DFT results

r2SCAN+U predicts that Bi2CoAlO6 (No. 146) has a C<sub>15</sub> of -5.3 GPa.

r2SCAN+rVV10 shifted to the HSE06 gap predicts that HgInTeI (P3m1) has a computed absorption onset energy minus bandgap of 0.13 eV, an optical absorption edge at 10 μm⁻¹ (direct transitions only) of 2.50 eV, a 589 nm absorption coefficient due to k-conserving transitions of 2.3 per μm and a theoretical maximum power conversion efficiency of a 0.5 μm thick solar cell from direct absorption of 26.5 %.

DFT (r2SCAN) gives In<sub>2</sub>OY<sub>4</sub> (P2<sub>1</sub>/m, no. 11) a C<sub>46</sub> of -3.3 GPa.

DFT (r2SCAN) predicts that W<sub>i</sub> migration in orthorhombic yttrium trifluoride (q=+2, unpaired electrons: 2) (remark: this method missed its lab check) has a diffusion barrier along [0 1 0] of 1.79 eV.

DFT (r2SCAN) gives ZnTiTeO6 (No. 163) a mean atomic volume of 11.1 A^3/atom.

DFT (r2SCAN) predicts that As<sub>2</sub>CuTh (P4/nmm, no. 129) has a formation enthalpy of -0.91 eV/atom.

DFT (LDA) predicts that Ca<sub>2</sub>CdO<sub>6</sub>Te (R3, no. 146) has a computed bandgap energy of 2.05 eV. In experiments on Ca2CdO6Te (P21/c), the band gap is 3.9 eV (powder, diffuse reflectance).

DFT (r2SCAN) predicts that CuMg<sub>3</sub>PdRhY<sub>3</sub> (P-6, no. 174) has a C<sub>11</sub> of 96.5 GPa, a C<sub>12</sub> of 57.3 GPa, a C<sub>13</sub> of 65.2 GPa, a C<sub>33</sub> of 95.2 GPa and a C<sub>44</sub> of 32.4 GPa.

BLYP gives Ge<sub>2</sub>NiPd (P2<sub>1</sub>/m, no. 11) an electronic density of states near the Fermi level (within about 0.2 eV) of 0.342 states/eV per atom.

r2SCAN+rVV10 gives Ba2ZnUSe5 (No. 36) an energy above the hull (EAH) of 0.0 meV per atom, an atomisation energy per atom of 4.65 eV/atom, a mass per unit volume of 6.18 g/cm3 and a ΔE<sub>f</sub> with SOC of -1.802 eV/atom.

hybrid DFT (HSE06) gives I<sub>O</sub> in Zr<sub>33.33</sub>O<sub>66.67</sub> glass (remark: this method failed its lab check; a learned potential made the glass; the carrier often lies away from the defect) a standard deviation over sites of the +1/0 transition level above the valence band edge of 0.30 eV, a standard deviation over sites of the 0/-1 transition level above the valence band edge of 0.22 eV and a standard deviation over sites of the +1/-1 transition level above the valence band edge of 0.15 eV.

r2SCAN+rVV10 predicts that 56GeO<sub>2</sub>·44TiO<sub>2</sub> glass (remark: a learned potential made the glass) has a dens. of 3.82 g/cm3.